formula	volume of the conventional unit cell (measured) [Å³]
FeCr2S4 (Fd-3m, Z = 8, 295 K, high-resolution synchrotron powder diffraction)	999
NiO (NaCl type, Fm-3m, 8 atoms per cell, phase in directionally solidified NiO-Gd2O3 eutectic, X-ray diffraction)	73